At the PBEsol level, MgHg2Zn3S6 in #156 (at 0.5 GPa) (remark: without LO-TO splitting) shows a highest zone-center phonon frequency of 384 cm⁻¹.
According to r2SCAN+U, tungsten(IV) oxide in #136 (remark: without LO-TO splitting) has a highest zone-center phonon frequency of 658 cm⁻¹.
According to PBEsol, Ti2ZrO6 in #164 (remark: without LO-TO splitting) has a highest zone-center phonon frequency of 625 cm⁻¹.
According to r2SCAN, Sr2B2O5 in P21/c (remark: without LO-TO splitting) has a highest zone-center phonon frequency of 1379 cm⁻¹.
At the PET-OMAD-S (machine-learned potential) level, La2Pd3CuIn4 in #115 (remark: without LO-TO splitting) shows a highest zone-center phonon frequency of 205 cm⁻¹.
At the PET-MAD-S 1.6 (machine-learned potential) level, lithium yttrium tetrafluoride in #123 (remark: without LO-TO splitting) shows a highest zone-center phonon frequency of 436 cm⁻¹. As measured, LiYF4 (I41/a) has a highest zone-centre phonon of 447 cm⁻¹ (Raman).
At the r2SCAN level, Ga5N4Sb in #44 (on the lattice of Ga5N4As) (remark: without LO-TO splitting) shows a highest zone-center phonon frequency of 675 cm⁻¹.
At the r2SCAN level, Zn2SnPbSb4 in #82 (at 3 GPa) (remark: without LO-TO splitting) shows a highest zone-center phonon frequency of 221 cm⁻¹.
According to SevenNet-l3i5 (machine-learned potential), CrMnPt4Al2 in #123 (remark: not the ground state; without LO-TO splitting) has a highest zone-center phonon frequency of 302 cm⁻¹.
According to r2SCAN+rVV10, Rb4CdCl6 in R-3c (remark: without LO-TO splitting) has a highest zone-center phonon frequency of 221 cm⁻¹.
According to SOGGA, Hg2GeSiAs4 in #82 (remark: without LO-TO splitting) has a highest zone-center phonon frequency of 368 cm⁻¹.
According to HSE06, cadmium nitride in #164 (on the lattice of Ca3N2) (remark: without LO-TO splitting) has a highest zone-center phonon frequency of 269 cm⁻¹.
At the PBEsol level, ZnAl2SiP4 in #121 (on the lattice of ZnGa2SiP4) (remark: without LO-TO splitting) shows a highest zone-center phonon frequency of 478 cm⁻¹.
At the r2SCAN level, titanium(II) oxide in #189 (+4.5% biaxial strain in the (0001) plane) (remark: without LO-TO splitting) shows a highest zone-center phonon frequency of 521 cm⁻¹.
According to PBEsol, CsRbH2S2 in #6 (remark: doubtful: the differences between the cells may be largely numerical noise or rounding; without LO-TO splitting) has a highest zone-center phonon frequency of 2568 cm⁻¹.
According to r2SCAN, Pd13Te3 in #227 (remark: without LO-TO splitting) has a highest zone-center phonon frequency of 200 cm⁻¹.
At the MEAM (force field) level, CoPt3 in #221 (+3.6% shear strain between [110] and [001]) (remark: without LO-TO splitting) shows a highest zone-center phonon frequency of 217 cm⁻¹.
At the PET-MAD-S 1.6 (machine-learned potential) level, Cu2HgPbS4 in I-42m (remark: without LO-TO splitting) shows a highest zone-center phonon frequency of 297 cm⁻¹.
At the HSE06+D3(BJ) level, PtS2Cl6 in #2 (at 2 GPa) (remark: without LO-TO splitting) shows a highest zone-center phonon frequency of 530 cm⁻¹.
At the r2SCAN level, ZrRhP in Pnma (remark: without LO-TO splitting) shows a highest zone-center phonon frequency of 363 cm⁻¹.
According to PBEsol, Na2MnF6 in #162 (remark: without LO-TO splitting) has a highest zone-center phonon frequency of 592 cm⁻¹.
According to r2SCAN, Li2(OH)I in #62 (remark: without LO-TO splitting) has a highest zone-center phonon frequency of 3692 cm⁻¹.
At the r2SCAN level, cesium hexafluoroiodate(V) in #148 (-1% biaxial strain in the (10-10) plane) (remark: without LO-TO splitting) shows a highest zone-center phonon frequency of 566 cm⁻¹.
At the HSE06 level, rock-salt ZrN in Fm-3m (-1.6% biaxial strain in the (111) plane) (remark: without LO-TO splitting) shows a highest zone-center phonon frequency of 527 cm⁻¹.
According to r2SCAN+U, CuCoV4O12 in #1 (remark: without LO-TO splitting) has a highest zone-center phonon frequency of 963 cm⁻¹.
At the r2SCAN level, TiNiGe in #62 (-2% uniaxial strain along [010]) (remark: without LO-TO splitting) shows a highest zone-center phonon frequency of 318 cm⁻¹.
At the PET-OMat-S (machine-learned potential) level, ordered Hf0.75Zr0.25 in #65 (remark: without LO-TO splitting) shows a highest zone-center phonon frequency of 136 cm⁻¹.
At the rVV10 level, MoI6 in #148 (at 8 GPa) (remark: without LO-TO splitting) shows a highest zone-center phonon frequency of 183 cm⁻¹.
According to HSE06, Na2AgAuTe2 in #187 (remark: without LO-TO splitting) has a highest zone-center phonon frequency of 165 cm⁻¹.
According to WC, Nb3Zn in #221 (remark: without LO-TO splitting) has a highest zone-center phonon frequency of 241 cm⁻¹.
At the PBEsol level, ZnCrF6 in #148 (+2.4% uniaxial strain along [0001], other dimensions held) (remark: without LO-TO splitting) shows a highest zone-center phonon frequency of 622 cm⁻¹.
According to PBEsol, TiCo2NiSi2 in Pmn21 (remark: without LO-TO splitting) has a highest zone-center phonon frequency of 466 cm⁻¹.